Sc3Al2GaN6 (space group P3m1) | PBEsol | computed E_g (direct) 2.820 eV
orthorhombic MnCoB₂ (space group Amm2) | r²SCAN + SOC | magnetic anisotropy constant K 0.68 MJ/m³ | E_MAE 0.070 meV per magnetic atom | magnetic anisotropy field H_K 1.4 T | magnetic hardness parameter κ 0.74 | upper bound on (BH)_max 307 kJ/m³ | spin-only saturation magnetization μ₀M_s 1.24 T [lab value: Co0.5Mn0.5B (alloy, Pnma): saturation moment per atom 0.4245 μB (VSM)]
tetragonal Ti₂Ni₂IrCuAl₂ (space group P4̄m2) | r²SCAN | computed band gap with SOC 0.00 eV
monoclinic PdAuO₂ (space group C2/m) | r²SCAN | R at λ = 450 nm 28 % | R at λ = 550 nm 36 % | R at λ = 633 nm 39 % | R at λ = 650 nm 39 %
monoclinic Ca₂NiPtO₆ (space group C2/m), (0 0 1) slab, outermost layer a half-occupied layer of Ni, subsurface O, from the bulk band edges | r²SCAN | surface electron affinity (EA) 4.88 eV
C2H8MnN10 (space group P21) | r²SCAN+rVV10 | CBM effective mass 2.70 m₀
orthorhombic TaNbGe (space group Fmmm), +2% uniaxial strain along [001] | HSE06 | computed E_g 0.00 eV
rhombohedral Y₂N (space group R3̄m), on the lattice of In2N | PBEsol | wavenumber of the lowest-lying optical phonon at the Brillouin zone centre (negative if imaginary) 42.90 cm⁻¹
Ca(H2PO4)2·H2O (space group P-1), (001) surface, ending in H over H and O | r²SCAN+rVV10 | specific surface energy 0.41 J/m^2
rock-salt LaS | LDA | bulk elastic modulus 96 GPa [lab value: bulk modulus 83 GPa (fcc)]
TiSi deposited on Si(110), with segregated Al | r²SCAN with HSE06 band edges (remark: this method failed its lab check) | barrier height Φ_Bn 0.53 eV | barrier height Φ_Bp 0.59 eV
monoclinic BaCr(PO₄)₂ (space group C2/m) | r²SCAN+U | ⟨μ_spin(Cr)⟩ including induced moments 2 μ_B
orthorhombic K₂BeF₄ (space group Pnma) | r²SCAN | bulk elastic modulus 36 GPa
tetragonal Ba₂CaZn₃Ge₄ (space group P4̄m2) | r²SCAN | perceptual lightness L* 74 | colour parameter a* 5 | CIELAB yellow-blue coordinate b* -4 | C* value in CIELAB color space 6
orthorhombic LaInSe₂ (space group Amm2) | r²SCAN + SOC (remark: The undoped crystal's own electrons and holes change the coefficient by 10 μV/K or more up to 10¹⁸ per cm³ at 300 K, up to 10¹⁹ at 600 K and up to 10²⁰ at 900 K, and the second set's often at heavier doping and lower temperature too. Those values hang on the gap, and on giving electrons and holes the same relaxation time. r2SCAN usually makes a gap too narrow. HSE06 gives these bands a gap of 0.32 eV) | c-axis Seebeck coefficient α_c (undoped, T = 300 K) 241 uV/K | c-axis Seebeck coefficient α_c (undoped, T = 600 K) 218 uV/K | c-axis Seebeck coefficient α_c (undoped, T = 900 K) 203 uV/K
monoclinic Ba₂Ag₅BiSe₃S₃ (space group Cm) | r²SCAN+D3(BJ)-ATM | mean electronic dielectric constant ε_∞ 8.184 | n_∞ (orientational average) 2.861
monoclinic K₂Na₃TlI₆ (space group C2/m) | r²SCAN+rVV10 | average volume per atom 37.5 Å³ per atom
NiGaO2 (space group P21/m) | r²SCAN | average volume per atom 10.8 Å³ per atom
triclinic Fe₁₀CoPt (space group P1̄) | LDA | net magnetization 2.35 μ_B/atom
Ca2TiO4 (space group P4122), +1.5% uniaxial strain along [001], other dimensions held | HSE06 | computed E_g 4.91 eV
hexagonal BaEu₆H₂Si₃B₆O₂₆ (space group P6mm) | r²SCAN | energy above hull (E_hull) 0.0 meV per atom | cohesion energy 6.22 eV per atom | theoretical density 5.61 g/cm3
rhombohedral Au₂Cd₃ (space group R3̄m) | PBEsol | computed E_g 0.00 eV
stannite Cu₂CdSiTe₄, Ni substituting for Cu (Ni_Cu) | r²SCAN+rVV10 with HSE06 band edges | ε(0/+1) − E_v 0.37 eV | E_c − ε(0/+1) 0.93 eV | ε(-1/0) − E_v 0.98 eV | E_c − ε(-1/0) 0.31 eV
Sc4ZrRh (space group C2/m) | r²SCAN | Fermi-level DOS projected onto Sc 3d orbitals (per eV per Sc atom) 0.72 | Fermi-level DOS projected onto Zr 4d orbitals (per eV per Zr atom) 1.13 | Fermi-level DOS projected onto Rh 4d orbitals (per eV per Rh atom) 0.18